DFT results

Y₁₃Sc₃ (space group Amm2) / DFT (r2SCAN) / d ln M/d ln V: 0.44 / B: 42.7 GPa
La₅Pt₂ (space group C2/c) / DFT (r2SCAN) / d ln M/d ln V: 16.6 / B: 36.6 GPa
KCo2In9 (space group P6/mmm) / DFT (r2SCAN) / d ln M/d ln V: 9.48 / B: 52.3 GPa
CrB2 (space group P63/mmc) / DFT (r2SCAN) / d ln M/d ln V: 10.9 / B: 284 GPa; vs observed: CrB2 (P6/mmm): bulk modulus = 230 GPa (powder, high-pressure X-ray diffraction)
Ti2CrIr2AuAl2 (space group P-4m2) / DFT (r2SCAN) / d ln M/d ln V: 4.22 / B: 191 GPa
La₅Fe₂B₆ (space group R3̄m) / DFT (r2SCAN) / d ln M/d ln V: 1.85 / B: 44.7 GPa
La2N (space group R-3m) / r2SCAN+rVV10 / d ln M/d ln V: -0.13 / B: 48.2 GPa
Tl-2234 (Tl-2234) / DFT (r2SCAN) / d ln M/d ln V: 0.95 / B: 104 GPa